Computed values

formula & symmetry & case & observed & method & result \\
\hline
Sc5O6 & C2/m & - & - & DFT (r2SCAN) & E_above_hull 82 meV atom⁻¹; cohesive energy (E_coh) 6.81 eV per atom; total density of states (TDOS) at E_F 0.36 per eV per atom; unrenormalized Sommerfeld coefficient γ_0 9.2 mJ/(mol K²); ρ 4.19 g cm⁻³ \\
Pd2Au3Zn4 & C2/m & - & - & DFT (r2SCAN) & E_above_hull 7 meV atom⁻¹; cohesive energy (E_coh) 3.08 eV per atom; total density of states (TDOS) at E_F 0.23 per eV per atom; unrenormalized Sommerfeld coefficient γ_0 4.77 mJ/(mol K²); ρ 13 g cm⁻³; ΔH_f (incl. SOC) -0.377 eV per atom \\
CoU₂S₅ & C2/c & - & - & DFT (r2SCAN) & heat capacity C_v at 50 K 55.2 J/(mol K); heat capacity C_v at 100 K 116.0 J/(mol K); heat capacity C_v at 200 K 168.8 J/(mol K); heat capacity C_v at 298 K 184.8 J/(mol K); heat capacity C_v at 600 K 196.0 J/(mol K); heat capacity C_v at 1000 K 198.4 J/(mol K) \\
CoNi₂Al₂ & - & (001) thin film, about 7 Å thick (on the ordered crystal's own axes) & - & PBEsol+DMFT & electronic specific heat coefficient C_el/T 11.320 mJ/(mol K²) \\
alpha-quartz SiO2 & P3221 & - & linear thermal expansion coefficient = 14.6 10⁻⁶/K (low quartz, polycrystal, 273 to 683 K), linear thermal expansion coefficient = 14.3 10⁻⁶/K (quartz, in the basal plane, 298 K), linear thermal expansion coefficient = 14 10⁻⁶/K (low quartz, along c, 273 to 833 K), Grüneisen parameter = 0.67 (α-quartz, 293 K), heat capacity = 44.43 J/(mol K) (alpha, 298 K) & DFT (r2SCAN) & lowest zone-center optical phonon frequency (negative if imaginary) 132.5 cm^-1; direction-averaged CLTE at 300 K 10.63 ppm/°C; linear thermal expansion coefficient perpendicular to the c axis at 300 K 12.12 ppm/°C; CTE ∥ c at 300 K 7.662 ppm/°C; thermodynamic Grüneisen parameter γ_th at 300 K 0.629; constant-pressure heat capacity (Cp) at 300 K 44.37 J/(mol K) \\
Mg12Zn2In5 & C2/m & - & - & DFT (r2SCAN) & E_above_hull 85 meV atom⁻¹; cohesive energy (E_coh) 1.91 eV per atom; total density of states (TDOS) at E_F 0.36 per eV per atom; unrenormalized Sommerfeld coefficient γ_0 16.1 mJ/(mol K²); ρ 3.91 g cm⁻³ \\
Sr₂OI₂ & Ibam & - & - & r2SCAN+rVV10 & heat capacity C_v at 50 K 61.0 J/(mol K); heat capacity C_v at 100 K 89.5 J/(mol K); heat capacity C_v at 200 K 110.0 J/(mol K); heat capacity C_v at 298 K 117.0 J/(mol K); heat capacity C_v at 600 K 122.5 J/(mol K); heat capacity C_v at 1000 K 124.0 J/(mol K) \\
yttrium monoxide (YO) & R3̄m & - & - & DFT (r2SCAN) & heat capacity C_v at 50 K 8.0 J/(mol K); heat capacity C_v at 100 K 21.0 J/(mol K); heat capacity C_v at 200 K 36.2 J/(mol K); heat capacity C_v at 298 K 42.6 J/(mol K); heat capacity C_v at 600 K 47.8 J/(mol K); heat capacity C_v at 1000 K 49.2 J/(mol K) \\
KTaO3 & Pm-3m & started as Pm-3m & linear thermal expansion coefficient = 6.7 10⁻⁶/K (cubic perovskite, single crystal), Grüneisen parameter = 1.3 (perovskite, single crystal, 298 K), heat capacity = 100 J/(mol K) (powder, 303.15 K, differential scanning calorimetry) & DFT-PBEsol & direction-averaged CLTE at 300 K 6.655 ppm/°C; thermodynamic Grüneisen parameter γ_th at 300 K 1.544; constant-pressure heat capacity (Cp) at 300 K 101.90 J/(mol K); S(298.15 K) 109.55 J/(mol K) \\
CrFe₂Zn & Cmm2 & - & - & DFT (r2SCAN) & E_above_hull 201 meV atom⁻¹; cohesive energy (E_coh) 3.41 eV per atom; total density of states (TDOS) at E_F 0.56 per eV per atom; unrenormalized Sommerfeld coefficient γ_0 5.28 mJ/(mol K²); ρ 7.93 g cm⁻³ \\
rock-salt TaC & Fm-3m & - & standard entropy = 10.11 cal/(mol K) (298 K) & r2SCAN, harmonic & first phonon bandgap edge ratio f_upper/f_lower from r2SCAN (1 when no gap exists) 3.13; zero-point vibrational energy (ZPVE) from the r2SCAN meta-GGA 68.9 meV atom⁻¹; r2SCAN phonon entropy S_ph(298 K) 42.6 J/(mol K) \\
CrNp₂S₆ & P2₁/c & - & - & DFT (r2SCAN) & E_above_hull 81 meV atom⁻¹; cohesive energy (E_coh) 4.80 eV per atom; total density of states (TDOS) at E_F 0.28 per eV per atom; unrenormalized Sommerfeld coefficient γ_0 5.94 mJ/(mol K²); ρ 6.55 g cm⁻³; ΔH_f (incl. SOC) -1.466 eV per atom \\